DFT results

We ran DFT (r2SCAN) on BaAu2Ga6 (P4/mmm) and found that its barium 5d density of states at the Fermi energy per eV per barium atom is 0.36, its gold 5d density of states at the Fermi energy per eV per gold atom is 0.098, its gallium 4s density of states at the Fermi energy per eV per gallium atom is 0.076 and its gallium 4p density of states at the Fermi energy per eV per gallium atom is 0.25.

We ran BLYP on NaIn(TeO3)2 (Pbca, orthorhombic) and found that its cell volume per atom is 16.6 A^3/atom. In the lab, it shows a volume of 14.96 Å³/atom (298 K, diffraction).

When fcc Cu(100) on tetragonal AlInP2(001) [zincblende (100)] is calculated with r2SCAN+rVV10 (remark: this method failed a lab check: work of separation), the work of interfacial separation is 1.63 J/m2.

We ran hybrid DFT (HSE06) on BiInSe2 (R3m, rhombohedral) and found that its calculated band gap is 0.61 eV.